Calculations on AgBiMo2O8 in I-4m2 with r2SCAN yield an ab-plane effective electron mass of 2.4 m_e and a conduction-band effective mass along c of 0.71 m_e.

Calculations on La4Co3CrO12 in P-1 with r2SCAN+U yield a distance to the convex hull of 0.0 meV/atom and a theoretical density of 7.16 g/cm3.

Calculations on CoPtTeO6 in P42nm with r2SCAN+U shifted to the HSE06 gap yield a refractive index extrapolated to infinite wavelength of 2.50, a high-frequency dielectric constant ε∞ of 6.27, an index of refraction n for 589 nm light of 2.79, a Δn(λ → ∞) of 0.221, a Δn at 589 nm of 0.247 and an absorption threshold for vertical transitions at α = 1 μm⁻¹ of 2.16 eV.

Calculations on RbInBr3 (rubidium indium bromide) in Imm2 with HSE06 yield a computed Eg of 3.58 eV.

Calculations on platinum with PBEsol yield a volume per atom of 15.1 A^3/atom. In experiments on it, the volume is 15.08 Å³/atom (diffraction).

With r2SCAN, we obtain for Y2Pd21Si6 (yttrium palladium silicide) in Fm-3m an unscreened Drude plasma frequency ħω_p of 2.90 eV, an energy of the lowest-lying plasmon of 15.39 eV, a Q_LSP (−ε′/ε″) at 633 nm of 0.27, a percentage of solar radiation absorbed by an opaque slab of 42 %, a VLT (10 nm film) of 28 % and an average interband ε₂ between 800 and 2500 nm of 33.

With r2SCAN, we obtain for orthorhombic beryllium silicon nitride in Pna21 a powder SHG coefficient of 1.11 pm/V, a largest nonlinear optical coefficient d with fundamental and second harmonic polarised in the same direction of 1.36 pm/V and a Miller's ratio of 0.032 pm/V.

Calculations on Ba2InGe2 (barium indium germanide) in C2/m with r2SCAN yield an EFG tensor eigenvalue Vzz for In of -3.00 ×10²¹ V/m², an asymmetry parameter of the electric field gradient at In of 0.84, an abs(CQ) for In of 56.0 MHz and a highest nuclear quadrupole resonance frequency of indium of 8.78 MHz.

Calculations on Ge(TeO3)2 in P21/c (temp. 300 K) with r2SCAN yield a phonon thermal conductivity of 7.4 W m⁻¹ K⁻¹, a lattice thermal conductivity without isotope scattering of 7.5 W m⁻¹ K⁻¹, a κ_lat (grain size 100 nm) of 4.4 W m⁻¹ K⁻¹, a lattice thermal diffusivity αL of 3.7 mm²/s, a constant-volume heat capacity of 1.99 MJ/(m³ K) and a heat-capacity-weighted anharmonic phonon linewidth as a percentage of frequency of 1.3.

Calculations on Ca3Pd4Sb2 (calcium palladium antimonide) in C2/m with r2SCAN yield a ratio of absorption cross-section to particle volume for a small sphere suspended in water at wavelengths of 400 to 700 nm of 23 μm²/μm³ and a ratio of absorption cross-section to particle volume for a small sphere suspended in water at wavelengths of 700 to 1350 nm of 5.2 μm²/μm³.

Calculations on MgZnMnO4 (magnesium zinc manganese oxide) in Imma (temp. 300 K) with r2SCAN+U yield a median free path of the heat carriers of 100 nm, a median group velocity of heat-carrying phonons of 4.0 km/s and a median lifetime of heat-carrying phonons of 21 ps.

Calculations on Gd2Pd6Si (gadolinium palladium silicide) in R-3m with r2SCAN yield a bulk resistivity times mean free path along the axis where the product is largest of 25.0 ×10⁻¹⁶ Ω m² and a spin polarisation of the current of -1 %.